| Compound | Space group | Case | Method | Remark | Result | measured |
|---|---|---|---|---|---|---|
| K2PbBe2F8 | R-3m | - | r²SCAN | - | bulk modulus K 50 GPa | - |
| MgInAlF6 | P312 | - | r²SCAN | signs depend on the cell's orientation | nonlinear optical coefficient d22 0.39 pm/V | - |
| Rb2AgTlF6 | C2/m | -1% uniaxial strain along [100] | PET-OMAD-S (machine-learned potential) | - | mean atomic volume 18 Å³ per atom | - |
| Y8SiSe3S4 | R-3m | - | r²SCAN | - | dNN(Y–S) 2.75 angstrom; dNN(Y–Si) 2.79 angstrom; dNN(Y–Se) 2.90 angstrom | - |
| rock-salt YSe | - | - | r²SCAN | - | L* value 82; CIELAB a* 3; CIELAB b* 46; C*ab 46 | - |
| CaRh3GaSn | P-6m2 | 119Sn Mössbauer spectrum | r²SCAN | - | chemical isomer shift of tin relative to SnO2 or CaSnO3 1.67 mm/s; QS(Sn) 1.22 mm/s; Vzz(Sn) -14.7 ×10²¹ V/m²; electric field gradient asymmetry η at the tin nucleus 0.00 | - |
| MgZrIrCo | F-43m | -1.5% biaxial strain in the (110) plane | HSE12 | - | D(E) averaged from about 0.2 eV below to about 0.2 eV above EF 0.055 states/eV per atom; strain-induced change in total energy 8.220 meV per atom; average in-plane stress (tensile positive) -5.927 GPa | - |
| Ti2ZnAl | P4/mmm | - | PBEsol | - | D_calc 5.11 g/cc; E_hull (compound itself excluded from the hull) -2 meV per atom; N(EF) 0.92 per eV per atom | - |
| Ag2InSbSe4 | Cmme | - | r²SCAN | - | mean atomic volume 23 Å³ per atom | - |
| Ti2TeS2 | P2_1/m | - | r²SCAN | - | DOS(EF) (with SOC) 0.08 per eV per atom | - |
| Sr8In2Si | Immm | - | r²SCAN | - | Vzz(In) -9.16 ×10²¹ V/m²; absolute value of the nuclear quadrupole coupling constant of indium 171 MHz; frequency of the uppermost In NQR line 28.2 MHz | - |
| Mn3Ru2CoAs3 | Amm2 | (010)-oriented surface, 22.0 Å film | r²SCAN | - | surface energy γ 1.5 J/m2 | - |
| BiReO4(OH)2 | P1 | - | r²SCAN | - | m*h (20° off [1−1−1]) 0.95 mₑ; effective hole mass at 24 degrees from the direction perpendicular to the a–c plane 2.4 mₑ; hole effective mass at 19° from the a axis 4.8 mₑ | - |
| GeTe | P2_12_12_1 | - | HSE06 | - | calculated minimum direct band gap 1.157 eV | - |
| Hf3Zr3CrBi2 | P-62m | - | r²SCAN | - | density of states at the Fermi level 0.68 per eV per atom | - |
| C20H12N4S4 | C2/c | at 1 GPa | r²SCAN+D3(BJ) | - | unit-cell edge length b 8.486 angstrom; D_calc 1.779 g/cc; average nearest-neighbour interatomic distance 1.252 angstrom; minimum distance from S to its nearest neighbors 1.608 angstrom; maximum first-shell bond length around sulfur 1.735 angstrom; ΔV/V0 -6.581 % | C20H12N4S4 (C2/c): a = 11.796, b = 8.562, c = 18.814 Å (single crystal, 293 K, single-crystal X-ray diffraction, on the paper's own axes) |
| Ti5Co6Ni | Immm | - | r²SCAN | metallic, and in good metals electrons carry most of the heat | B/G 1.88; speed of sound (longitudinal) 6.26 km/s; shear sound velocity 3.49 km/s; vm 3.89 km/s; θD 495 K; κph,min 1.3 W/m·K | - |
| Ca2CuAu3Sn4 | P-4m2 | - | r²SCAN | - | Ca 3d projected DOS at the Fermi level (states/eV per Ca atom) 0.27; Cu 3d projected DOS at the Fermi level (states/eV per Cu atom) 0.13; Au 5d projected DOS at the Fermi level (states/eV per Au atom) 0.094; Sn 5s projected DOS at the Fermi level (states/eV per Sn atom) 0.061; Sn 5p projected DOS at the Fermi level (states/eV per Sn atom) 0.48 | - |
| V2Pd3Au3 | Fmmm | - | PBEsol | - | bulk modulus K 187 GPa | - |
| SrCuTiSe3 | Cmcm | - | r²SCAN | - | Bader partial charge averaged over Sr sites 1.52 e; Bader partial charge averaged over Cu sites 0.34 e; Bader partial charge averaged over Ti sites 1.60 e; Bader partial charge averaged over Se sites -1.15 e | - |
| Sr2Ni3RhSn4 | P-4m2 | - | r²SCAN | - | R at λ = 450 nm 43 %; R at λ = 550 nm 52 %; R at λ = 633 nm 58 %; R at λ = 650 nm 59 % | - |
| Sr2F5 | Ibam | - | r²SCAN | - | Drude plasma frequency 2.18 eV; Fermi velocity vF (rms) 5.19 ×10⁵ m/s; λ × ρ0 53.9 ×10⁻¹⁶ Ω m²; ħω_p,min 0.09 eV; largest principal value of ωp 3.76 eV; product of resistivity and electron mean free path along the most favourable axis 18.0 ×10⁻¹⁶ Ω m² | - |
| SiO2 | I-42d | - | r²SCAN | - | formation energy from the elements -3.0 eV per atom | SiO2 (α quartz, P3121): formation enthalpy -911 kJ/mol, or -3.15 eV/atom (298.15 K) |
| Zr3N4 | Pnma | - | HSE06 | - | mean atomic volume 12 Å³ per atom | Zr3N4 (I-43d): volume 10.94 Å³/atom (diffraction) |